DFT results

Al$_4$In$_2$Ag$_3$Li$_3$Se$_{12}$ (I$\bar{4}$) by M06-SX => theoretical bandgap energy 2.8 eV
Zn$_2$Li$_8$Ge$_3$ (R$\bar{3}$c) by r2SCAN meta-GGA => theoretical bandgap energy 0.0 eV
Al$_3$ZnRu$_2$ (P4/mmm), (101) surface, 5.8-Å-thick slab by HISS+SOC => theoretical bandgap energy 0.0 eV
Na₂MnSnS₄ (I4̄), using the Na₂MnSnSe₄ cell parameters by r2SCAN meta-GGA => theoretical bandgap energy 2.0 eV; vs experiment: unstrained NaSn0.5Mn0.5S2 (alloy, trigonal, R-3m): band gap = 0.7 eV
In4AlN5 (I-4m2) by LAK => theoretical bandgap energy 0.8 eV
CuCdAlTe3 (Cm) by HISS => theoretical bandgap energy 1.9 eV
VRh$_2$Te$_6$ (C2/m) by HSE06 hybrid DFT => theoretical bandgap energy 0.0 eV
In2(N2H6)F8·2H2O (P-1) by HSE06 hybrid DFT => theoretical bandgap energy 7.2 eV
ZrU$_2$Tl$_2$Se$_6$ (C2/m) by r2SCAN+rVV10 => theoretical bandgap energy 0.0 eV
FeB (P$\bar{6}$m2), biaxially strained by +2.25% in the (11$\bar{2}$0) plane by HSE06 hybrid DFT => theoretical bandgap energy 0.0 eV; vs experiment: unstrained FeB (Pnma): band gap = 0 eV (a metal, no gap)
ZnCd$_2$Hg$_2$Se$_5$ (I$\bar{4}$m2) by HSE06 hybrid DFT => theoretical bandgap energy 0.8 eV
MgZnO2 (P-4m2), at 1.5 GPa by DSH => theoretical bandgap energy 5.1 eV; vs experiment: MgZnO2 (alloy, P63mc): band gap = 4.5 eV (film)